Calculated properties

DFT (PBEsol) run on SrHfO3 in Cmcm, +1% uniaxial strain along [100] finished: directionally averaged hole effective mass (harmonic mean) = 2.358 mₑ, strain energy = 0.415 meV per atom, uniaxial stress σ (positive in tension) = 0.787 GPa
r2SCAN meta-GGA run on Ti6ZnSn in Pm-3 finished: shortest Ti–Ti bond length = 2.51 angstrom, shortest Ti–Zn distance = 2.86 angstrom, shortest Ti–Sn distance = 2.89 angstrom
r2SCAN meta-GGA run on Sc3RhGaAl2Sn2 in Amm2 finished: unscreened Drude ħω_p = 2.93 eV, lowest plasmon frequency = 15.01 eV, solar-weighted absorptance of an optically thick sample = 50 %, visible light transmission (VLT) through a 10 nm film = 23 %, energy width ΔE of the hyperbolic window = 0.00 eV, average imaginary part of the interband relative permittivity (800–2500 nm) = 18
r²SCAN+U run on Bi2Ti2O7 in P212121 finished: cell volume per atom = 13.0 A^3/atom
r2SCAN meta-GGA run on silica with a Zr3La metal gate (remark: a learned potential made the glass) finished: Φm,eff = 3.294 eV, work function of the metal surface exposed by separating the interface = 2.644 eV, ideal work of separation with unrelaxed surfaces = 2.295 J/m^2
r²SCAN+rVV10 run on zirconium chloride in P2/c finished: ⟨V_Bader⟩(Zr) = 11.9 Å3, ⟨V_Bader⟩(Cl) = 30.9 Å3
r2SCAN meta-GGA run on Pt3Cu3Zn2 in Pmmm finished: color coordinate L* = 81, color coordinate a* = 1, CIELAB yellow-blue coordinate b* = 1, chroma (C*ab) = 2
AM05 run on ScNbC2 in R-3m finished: cell volume per atom = 11.5 A^3/atom
r²SCAN+rVV10 run on Ta2RuCoSi2 in R-3m finished: cell volume per atom = 16.0 A^3/atom
r2SCAN meta-GGA run on Sr2MgIn7 in P-4m2 finished: worst-axis ρ0λ = 66.6 ×10⁻¹⁶ Ω m²
r2SCAN meta-GGA run on NdRhSi3 in I4mm finished: maximum phonon energy = 51 meV
r2SCAN meta-GGA run on Sc4Mg in I4/m finished: unscreened Drude ħω_p = 2.65 eV, minimum Drude plasma frequency over polarization directions = 2.52 eV, lowest plasmon frequency = 12.30 eV, plasmonic figure of merit −ε′/ε″ at 633 nm = 0.36, solar-weighted absorptance of an optically thick sample = 43 %, visible light transmission (VLT) through a 10 nm film = 37 %
r2SCAN meta-GGA run on La4AgGeO in Cmcm finished: cell volume per atom = 27.4 A^3/atom
r2SCAN meta-GGA run on Gd4IrCd in F-43m finished: cell volume per atom = 27.0 A^3/atom
r²SCAN+rVV10 run on cadmium germanium arsenide (110)/aluminum arsenide (110) interface (remark: not checked against measurements) finished: hole barrier from CdGeAs2 into AlAs = 0.54 eV, electron barrier from AlAs into CdGeAs2 = -1.01 eV
r²SCAN shifted to the HSE06 gap run on phosphoric anhydride in P41212 finished: E_onset (direct absorption, α = 1/μm) = 7.58 eV, calculated energy difference ΔE (absorption onset minus band gap) = 1.26 eV, E_onset (direct absorption, α = 10/μm) = 8.42 eV, α at 589 nm (direct transitions only) = 0.00 per μm, limiting efficiency of a 0.5-micrometre-thick solar cell based on the direct absorption spectrum = 0.0 %
mBEEF run on 87R-carborundum, (0001) plane strained biaxially by +1.6% (remark: doubtful: the result may have an error that comes from the set-up or the analysis) finished: directionally averaged hole effective mass (harmonic mean) = 0.542 mₑ [experiment: SiC (6H, P63mc): hole mass 1 m_e (p-type, Hall measurements)]
GW (G0W0@LDA) run on InBr in Cmcm finished: calculated direct band gap = 1.667 eV [experiment: smallest direct gap 2.33 eV (2 K, polarised reflection)]
r2SCAN meta-GGA run on ScGa3 on c-BN(001) finished: specific interfacial energy = 3.03 J/m^2
r²SCAN+rVV10 shifted to the HSE06 gap run on Cs2KInAs2 in Ibam finished: calculated energy difference ΔE (absorption onset minus band gap) = 0.28 eV, E_onset (direct absorption, α = 10/μm) = 2.34 eV, α at 589 nm (direct transitions only) = 5.5 per μm, limiting efficiency of a 0.5-micrometre-thick solar cell based on the direct absorption spectrum = 23.7 %
DD-r²SCANH run on Bi4O7 in P-1, (100) plane strained biaxially by +3% finished: calculated band gap = 2.67 eV [experiment: unstrained Bi4O7 (P-1): band gap 1.89 eV (optical gap quoted from earlier work)]
r²SCAN+rVV10 run on F-43m CdS(110) on P-4m2 InGaP2(100) [zincblende (110)] finished: work of separation = 1.50 J/m^2, closest atomic contact across the interface = 2.35 angstrom, interface dipole Δ = -0.122 eV
r2SCAN meta-GGA run on K4PbGe3 in I-4 finished: magnetization M = 0.00 Bohr magnetons per atom
r2SCAN meta-GGA run on Cu8Sn in I4/mmm finished: enthalpy of formation = 0.04 eV/atom